Simulation summary

Task: estimate the MACE-MPA-0 (machine-learned potential) result for Ag2VPO6 (space group C2/m) (-2% (010) biaxial strain).
Answer: volume 13 Å³/atom
Experimentally, unstrained Ag2VPO6 (C2/m) has a volume of 12.33 Å³/atom (diffraction).

Task: estimate the r2SCAN+rVV10 shifted to the HSE06 gap result for MgZnTe2 (space group Pmc21).
Answer: computed onset above band gap 0.07 eV, onset of direct absorption at 10 per μm 3.73 eV, direct absorption at 589 nm 0.00 per μm and efficiency of an ideal solar cell 0.5 μm thick by direct absorption 9.2 %

Q: What does r2SCAN+U give for V4O3F9 (space group P1)?
A: The electron density of states mass is 6.9 m_e, the effective density of conduction states at 300 K is 4.6e+20 per cm³, the distance to the next conduction band of its spin is 0.36 eV, the distance to the conduction bottom of the other spin is 0.58 eV, the hole mass is 11 m_e and the hole density of states mass is 13 m_e.

Q: What does SevenNet-0 (machine-learned potential) give for YV2Sn2 (space group I4/mmm)?
A: The lowest optical phonon at the zone centre (negative if imaginary) is -29.02 cm⁻¹.

Q: What does a fit to the RPA's screening (on r2SCAN's bands) give for CdGaSbS (space group R3m)?
A: The inverse range of the screening is 1.18 Å⁻¹.

Q: What does DFT (r2SCAN) give for NaLaTe2O8 (space group I-4)?
A: The volume is 14 Å³/atom.

Task: estimate the DFT (r2SCAN) result for Li4SnS4 (space group Pnma).
Answer: vibrational free energy (50 K) 44 meV/atom, vibrational free energy (100 K) 42 meV/atom, vibrational free energy (200 K) 28 meV/atom, vibrational free energy (298 K) 5 meV/atom, vibrational free energy (600 K) -107 meV/atom and vibrational free energy (1000 K) -313 meV/atom

Task: estimate the DFT (r2SCAN) result for Ca2NpIr3 (space group R-3m).
Answer: interband ε2 (3 eV) 20 and interband ε2 (5 eV) 9.2

Q: What does hybrid DFT (HSE06) give for Ni2SnIn (space group P4/mmm)?
A: The density of states within about 0.2 eV of the Fermi level is 0.238 states/eV per atom, the mean Fermi velocity is 10.23 10⁵ m/s, the shear modulus (Hill average) is 40.83 GPa, the Young's modulus (Hill average) is 111.0 GPa, the elastic constant C11 is 189.4 GPa and the elastic constant C12 is 92.78 GPa.

Q: What does rVV10 give for C11H20N2Se3 (space group P1) (remark: doubtful)?
A: The hole mass (harmonic mean over directions) is 5.006 m_e.

Q: What does DFT (r2SCAN) give for BaCdPuO5 (space group C2/c)?
A: The distance to the next valence band of its spin is 0.02 eV.

Task: estimate the DFT (r2SCAN) result for CaPd5P (space group P4/mmm).
Answer: mean Bader charge (Ca) 1.32 e, mean Bader charge (Pd) -0.28 e and mean Bader charge (P) 0.06 e